When CsRbCaCl₄ [I4mm] is calculated with PET-MAD-S 1.6 (machine-learned potential), the lowest zone-center optical phonon frequency (negative if imaginary) is 26.99 cm⁻¹.
When BaLaCu₂Sb₂ [P-3m1] is calculated with r2SCAN+rVV10, the intraband plasma frequency is 2.15 eV, the Fermi velocity v_F (rms) is 3.00 ×10⁵ m/s, the ρ_0λ product is 34.8 ×10⁻¹⁶ Ω m², the minimum unscreened plasma frequency is 0.38 eV, the plasma frequency along the direction where it is highest is 2.62 eV and the ρλ product along the best axis is 23.6 ×10⁻¹⁶ Ω m².
When In₂SnTeO₈ [Cmmm] is calculated with HSE06, the unit cell dimension a is 6.642 Å, the b is 6.967 Å, the length of lattice vector c is 6.396 Å, the mass per unit volume is 6.777 g cm⁻³, the ⟨d_NN⟩ is 1.966 Å and the distance from tin to the closest atom in its first coordination shell is 1.973 Å.
When W₅Mo [C2/m] is calculated with r2SCAN, the intraband plasma frequency is 7.23 eV, the Fermi velocity v_F (rms) is 8.90 ×10⁵ m/s, the ρ_0λ product is 8.90 ×10⁻¹⁶ Ω m², the minimum unscreened plasma frequency is 7.15 eV, the plasma frequency along the direction where it is highest is 7.32 eV and the ρλ product along the best axis is 8.57 ×10⁻¹⁶ Ω m².
When Ga and In on each other's sites in In3GaN4 [Cm] (charge: 0) is calculated with r2SCAN, the defect formation energy E_form of a closely spaced antisite pair is -0.43 eV.
We ran r2SCAN on dilute carbon-site fluorine in hexagonal WC and found that its enthalpy of solution at saturation is 3.54 eV and its volume change of the host lattice is 2.7 Å³ per solute atom.
When InGa₄P₅ [R3m] is calculated with PBEsol, the hole effective mass m_h* harmonically averaged over directions is 0.251 m₀.
We ran r2SCAN with HSE06 band edges on a native sulfur interstitial in Ca₅SeS₄ [C2/m] (in the growth limit that most favours this defect) and found that its formation energy (E_F = E_g/2) is 2.24 eV.
When K₃PoF [Pm-3m] is calculated with HSE06, the computed energy gap is 2.74 eV.
We ran MACE-MPA-0 (machine-learned potential) on rutile RuO₂ and found that its cell volume per atom is 11.0 Å^3/atom. When RuO2 (P42/mnm) is measured, the volume is 10.46 Å³/atom (diffraction).
When RbInSnBr₆ [P312] is calculated with r2SCAN+rVV10, the cell volume per atom is 37.3 Å^3/atom.
When Cs₂PuAs₂O₆ [C2/m] is calculated with HSE06, the computed smallest valence-to-conduction band separation at the same k-point is 2.63 eV.
We ran r2SCAN on Cs₂Th(BO₃)₂ [R-3m] and found that its cell volume per atom is 17.4 Å^3/atom.
We ran r2SCAN with HSE06 band edges on oxygen-site fluorine in Mg₂HfO₄ [C2/m] (Wyckoff 4i, at 0.16 0 0.32 in direct coordinates) (remark: further charges may be stable) and found that its charge-state transition level (1+/0) referenced to the VBM is 4.85 eV and its charge-state transition level (1+/0) under the CBM is 0.63 eV.
We ran r2SCAN on YBiCu₂O₂Se₂ [P4mm] and found that its G-modulus is 37.3 GPa, its modulus of elasticity is 98.1 GPa, its Poisson's ratio is 0.31, its mass per unit volume is 7.59 g cm⁻³, its incompressibility K is 86.2 GPa and its elastic anisotropy (universal index) is 0.45.
When Co₂Se₂ICl [Pmm2] is calculated with r2SCAN+rVV10, the total magnetic moment per atom is 0.00 Bohr magnetons per atom.
We ran r2SCAN and r2SCAN+rVV10 on Ba₄BiSbO [I4mm] and found that its refractive index for light polarized perpendicular to the c axis is 2.923 and its refractive index for polarisation parallel to the c-axis is 2.829.
We ran r2SCAN+rVV10 on TmAu(110) [Pm-3m]/CdS(110) [F-43m] and found that its shortest interfacial contact distance is 2.62 Å and its interfacial dipole is -1.02 eV.
When Tl2CdBr2Cl2 [Ama2] is calculated with r2SCAN+rVV10, the nearest-neighbour bond length d(Cd–Cl) is 2.48 Å, the nearest-neighbour bond length d(Cd–Br) is 2.60 Å and the nearest-neighbour bond length d(Tl–Cl) is 3.10 Å.
When ZrRh₂Si₂ [P2₁/m] is calculated with r2SCAN (remark: metallic, and in good metals electrons carry most of the heat), the B/G is 2.94, the longitudinal acoustic velocity is 6.17 km s⁻¹, the shear wave velocity is 2.99 km s⁻¹, the Debye-averaged speed of sound is 3.36 km s⁻¹, the θ_Debye is 402 K and the minimum lattice thermal conductivity κ_min is 1.1 W m⁻¹ K⁻¹.
We ran PBEsol on the LaAuZnAs₂(11-20) surface [P3m1] (4.3 Å thick layer) and found that its E_vac − E_CBM is 3.03 eV.
When Sr 3d core-level photoemission in SrNb₂O₆ [P-31m] (reference: strontium, in space group 225) is calculated with r2SCAN, the binding energy with respect to the top of the valence band is 130.83 eV, the core-level binding energy shift is -3.37 eV, the initial-state core-level shift is -5.25 eV and the screening correction to the initial-state core-level shift is 1.88 eV.
When Ca₂RuSbO₆ [P2₁/c] is calculated with r2SCAN, the E_f is -2.17 eV per atom.
When orthorhombic Gd₂TiO₅ is calculated with r2SCAN+U (remark: the magnetic order is undecided), the largest atomic magnetic moment is 6.87 μ_B, the spontaneous magnetization is 0.00 T and the energetic preference for ferromagnetism over the lowest-lying alternative ordering is -3 meV per magnetic atom.
We ran r2SCAN on Y₆BiP₃S₂ [C2/m] and found that its CIELAB lightness is 58, its CIE a* is 0.00, its CIE 1976 b* coordinate is -7 and its chroma in the CIE L*a*b* colour space is 7.
We ran r2SCAN on Ca2PtAg [P21/m] (remark: metallic, and in good metals electrons carry most of the heat) and found that its electronic contribution to the thermal conductivity at 300 K (Wiedemann–Franz law) is 67 W m⁻¹ K⁻¹, its B/G is 2.27, its longitudinal acoustic velocity is 3.59 km s⁻¹, its shear wave velocity is 1.89 km s⁻¹, its Debye-averaged speed of sound is 2.12 km s⁻¹, its θ_Debye is 217 K and its minimum lattice thermal conductivity κ_min is 0.49 W m⁻¹ K⁻¹.
We ran r2SCAN on Ni₉CuGa₂ [P4/mmm] and found that its abs. cross section per particle volume (small sphere in water, 400–700 nm) is 18 μm²/μm³ and its abs. cross section per particle volume (small sphere in water, 700–1350 nm) is 3.5 μm²/μm³.
We ran B3LYP on Rb₂CuCl₄ [Cmce] and found that its E_f is -1.56 eV per atom.
When C on O's site in ZrP2O7 [Pnnm] (site 2c at 0 0.5 0, in the growth that favours it most) is calculated with r2SCAN with HSE06 band edges (remark: further charges may be stable; The perfect crystal gains by a distortion that a defect or a carrier set off in another calculation, so it is probably unstable at 0 K, and these numbers are for the undistorted form), the defect formation energy at the valence band maximum (q = 0) is 3.39 eV, the defect formation energy at the valence band maximum (q = -1) is 7.15 eV and the defect formation energy at the valence band maximum (q = -2) is 12.15 eV.
We ran r2SCAN on HfHg₂B [P-3m1] and found that its mass per unit volume is 14.01 g cm⁻³, its atomisation energy per atom is 3.77 eV per atom and its electronic density of states at the Fermi level N(E_F) is 0.39 per eV per atom.
When Cu2SiSe3 [Imm2] is calculated with r2SCAN, the G-modulus is 30.3 GPa, the modulus of elasticity is 79.6 GPa, the Poisson's ratio is 0.32, the mass per unit volume is 5.24 g cm⁻³, the incompressibility K is 71.7 GPa and the elastic anisotropy (universal index) is 0.81. When Cu2SiSe3 (β, monoclinic, Cc) is measured, the density is 5.237 g/cm³ (X-ray density).
We ran r2SCAN on Li₃Pr₂(BO₃)₃ [P2₁/c] and found that its bulk modulus B is 108 GPa.